Simulation summary

Crystal; Space group; System; Method; Remark; Result; measured
TiAlN2; P4/mmm; neutral missing N atom (v_{N}), N-rich conditions; DFT (r2SCAN); -; formation energy 3.19 eV; -
manganese metal; P6_3/mmc; substitutional Ni atom (Ni_{Mn}) (site 1 of 2), 16.7% Ni doping; DFT (r2SCAN); -; "lattice constant a 2.447 Å; lattice constant c 12.05 Å; mean distance from the doped site to its 12 nearest neighbours 2.469 Å; change in volume per atom -0.136 %"; -
Th2Cs2As3; R-3m; -; r²SCAN+rVV10; -; magnetic moment 0.00 μB per atom; -
AuAgCs2S2; P-6m2; P-6m2 chemical order, 0% hetero-pairs; hybrid DFT (HSE06); -; calculated band gap 0.42 eV; -
ordered YAs0.5Sb0.5; P3m1; at 6 GPa; MACE-MPA-0 (machine-learned potential); -; volume 25.7 Å³ per atom; -
Nb11Os; Immm; at 12 GPa; r²SCAN+SOC; -; density of states within about 0.4 eV of the Fermi level 0.998 states/eV per atom; -
tetragonal WSi2 (101) deposited on tetragonal YPO4 (100); -; -; r²SCAN+rVV10 with HSE06 band edges; this method failed a lab check: a barrier's change between two metals on one substrate; "electron barrier 2.93 eV; hole barrier 4.94 eV"; -
IrTcSi3; P-4c2; -; DFT (r2SCAN); -; "lattice thermal conductivity along a at 300 K by the Boltzmann equation in r2SCAN 4.99 W/(m K); lattice thermal conductivity along b at 300 K by the Boltzmann equation in r2SCAN 4.99 W/(m K); lattice thermal conductivity along c at 300 K by the Boltzmann equation in r2SCAN 3.64 W/(m K); free path beyond which half of the heat is carried at 300 K by the Boltzmann equation in r2SCAN 62.0 nm; mean lattice thermal conductivity with one isotope of each element at 300 K by the Boltzmann equation in r2SCAN 4.56 W/(m K); share of the heat-carrying phonons' scattering that is by four-phonon collisions at 300 K by the Boltzmann equation in r2SCAN 5.0 %"; -
Pd3RhFe2; Cmmm; -; DFT (r2SCAN); -; "nearest neighbours (Fe–Rh) 2.60 Å; nearest neighbours (Fe–Pd) 2.68 Å; nearest neighbours (Pd–Pd) 2.70 Å"; -
FeCuI2Cl2; C2; -; hybrid DFT (HSE06); -; "sizes of the largest moments within atomic spheres (Fe) 3.82 μB; sizes of the largest moments within atomic spheres (I) 0.13 μB; sizes of the largest moments within atomic spheres (Cl) 0.12 μB"; -
lanthanum scandate; R-3c; electrons; r²SCAN+SOC; -; "Seebeck coefficient at 600 K (doping 1e+18 per cm³) -791 μV/K; Seebeck coefficient at 600 K (doping 1e+19 per cm³) -593 μV/K; Seebeck coefficient at 600 K (doping 1e+20 per cm³) -396 μV/K; Seebeck coefficient at 600 K (doping 1e+21 per cm³) -203 μV/K"; -
Mg2BaF6(1 0 1) surface; P4/mmm; outermost layer half a plane of F, subsurface F and MgF, from the bulk band edges; DFT (r2SCAN); -; surface electron affinity 0.52 eV; -
Pd2Ta; Immm; -; DFT (r2SCAN); -; volume 15.5 Å³ per atom; volume = 15.36 Å³/atom (diffraction)
AlCuTi; Cmcm; -; DFT (r2SCAN); -; mean interband ε2 from 800 to 2500 nm 30; -
spinel MgY2Se4; -; -; r²SCAN+rVV10; -; isochoric specific heat at 298 K 0.320 J/(g K); -
rubidium hexatitanate; C2/m; absolute temperature 300 K; DFT (r2SCAN); -; "frequency below which heat is carried (50%) 69 cm-1; frequency below which heat is carried (90%) 301 cm-1"; -